{"compound": "Ca2Ni3Ge2Si2", "space_group": "Cmcm", "system": "no spin", "method": "r²SCAN", "crystal density [g/cm³]": 5.10, "crystal binding energy relative to isolated atoms [eV atom⁻¹]": 4.51, "D(EF) [per eV per atom]": 0.48}
{"compound": "VMoF₆", "space_group": "P4/mmm, tetragonal", "method": "r²SCAN+U+rVV10", "V/N [Å³ per atom]": 15.9}
{"compound": "InAlP2", "space_group": "P-4m2", "system": "+2.4% biaxial strain in the (100) plane", "method": "GGA-PBE", "calculated smallest valence-to-conduction band gap at the same k-point [eV]": 1.339, "measured": "Al0.5In0.5P (alloy, F-43m): smallest direct gap = 2.69 eV (film, 5 K)"}
{"compound": "Y2C", "space_group": "R-3m", "system": "-1% biaxial strain in the (0001) plane", "method": "PET-MAD-S 1.6 (machine-learned potential)", "strain energy [meV per atom]": 2.174, "direction-averaged in-plane stress σip (positive for tension) [GPa]": -1.579}
{"compound": "Ga3BP4", "space_group": "P-43m", "method": "GGA-PBEsol", "enthalpy of formation [eV atom⁻¹]": -0.28}
{"compound": "LaBr₃", "space_group": "P6₃/m, hexagonal", "system": "keeping the LaCl₃ lattice", "method": "PET-OMAD-S (machine-learned potential)", "C44 [GPa]": 26.55, "isotropic Poisson ratio (VRH)": 0.340, "vL (polycrystal) [km s⁻¹]": 3.242, "vt (polycrystal) [km s⁻¹]": 1.596, "Debye characteristic temperature from elastic data [K]": 177.2}
{"compound": "NaGeTaO₅", "space_group": "C2/c, monoclinic", "method": "r²SCAN, of the electrons alone, at long wavelengths", "Δn": 0.152, "refractive index": 1.927}
{"compound": "rutile SnO2", "space_group": "P42/mnm", "method": "AM05+SOC", "V/N [Å³ per atom]": 12.2, "measured": "volume = 11.91 Å³/atom (diffraction)"}
{"compound": "BeSO₄", "space_group": "I4̄, tetragonal", "system": "(001) biaxial strain, ε = -1%", "method": "GGA-PBEsol", "lattice parameter a [Å]": 4.482, "c [Å]": 6.969, "crystal density [g/cm³]": 2.492, "average nearest-neighbor distance [Å]": 1.505, "shortest center-to-vertex distance in the Be coordination polyhedron [Å]": 1.622, "maximum first-shell bond length around beryllium [Å]": 1.622, "measured": "unstrained BeSO4 (I-4): a = 4.49, c = 6.9 Å (diffraction); unstrained BeSO4 (tetragonal, I-4): density = 2.443 g/cm³ (298 K)"}
{"compound": "Zr₅CuSn₃", "space_group": "P6₃/mcm, hexagonal", "method": "LDA", "calculated band gap [eV]": 0.00}
{"compound": "Sr₂ThO₄", "space_group": "I4/mmm, tetragonal", "method": "r²SCAN+rVV10", "enthalpy of formation [eV atom⁻¹]": -3.27}
{"compound": "B1 KBr", "method": "GGA-PBEsol", "GH [GPa]": 8.17, "Young's modulus (Voigt–Reuss–Hill average) [GPa]": 20.85, "C11 [GPa]": 36.99, "C12 [GPa]": 4.81, "C44 [GPa]": 5.00, "measured": "shear modulus = 7.2 GPa (rocksalt), Young's modulus = 26.9 GPa (cubic, single crystal), C11 = 34.9 GPa (single crystal, 298 K), C12 = 5.8 GPa (NaCl type, single crystal, 298 K, adiabatic), C44 = 5.2 GPa (single crystal, extrapolated to 0 K)"}
{"compound": "Rb₃GdF₆", "space_group": "I4/m, tetragonal", "method": "r²SCAN", "calculated band gap [eV]": 5.90}
{"compound": "CaMg₂Bi₂", "space_group": "P3̄m1, trigonal", "method": "HSE06@PBE", "calculated band gap [eV]": 1.17}
{"compound": "TiMn₄Ga₂Sn", "space_group": "I4/mmm, tetragonal", "method": "r²SCAN+rVV10", "enthalpy of formation [eV atom⁻¹]": -0.19}
{"compound": "Li₃YBi₂Se₂S₄", "space_group": "P3̄m1, trigonal", "method": "r²SCAN+D4", "calculated Eg^dir [eV]": 1.91}
{"compound": "Li2MnSiO4", "space_group": "P21", "method": "r²SCAN+U", "crystal density [g/cm³]": 3.13, "formation energy with respect to competing phases [meV per atom]": 23}
{"compound": "RuRhAgCu", "space_group": "F-43m", "method": "GGA-PBE", "DOS near EF (about ±0.2 eV) [states/eV per atom]": 1.432, "mean Fermi speed [10⁵ m/s]": 2.299, "spin polarization ratio near the Fermi energy [%]": 25.48, "maximum spin magnetic moment on a single atom [μB]": 0.770}
{"compound": "Ta₂Ni₂Os", "space_group": "I4/mmm, tetragonal", "method": "GGA-PBE", "crystal density [g/cm³]": 15.45, "formation energy with respect to competing phases [meV per atom]": 9, "crystal binding energy relative to isolated atoms [eV atom⁻¹]": 7.17, "D(EF) [per eV per atom]": 0.60}
{"compound": "YSn₃As₄", "space_group": "R3̄m, rhombohedral", "method": "r²SCAN", "enthalpy of formation [eV atom⁻¹]": -0.40}
{"compound": "Ag₂Se", "space_group": "P4₂/m, tetragonal", "method": "HSE", "calculated band gap [eV]": 1.51, "measured": "Ag2Se (β, orthorhombic, P212121): band gap = 0.15 eV (bulk)"}
{"compound": "SiGeO₄ with the CAN topology and 12 –CF₂– linkages", "method": "r²SCAN-D4", "host–guest binding energy for H₂O [kJ mol⁻¹]": 35.9, "ρ_calc [g/cm³]": 2.64}
{"compound": "ScRuGe", "space_group": "P6̄2m, hexagonal", "method": "linear response in PBEsol", "λ": 0.34}
{"compound": "AlH3", "space_group": "R-3c", "system": "at 10 GPa", "method": "GGA-PBEsol", "electron effective mass [m_e]": 0.34}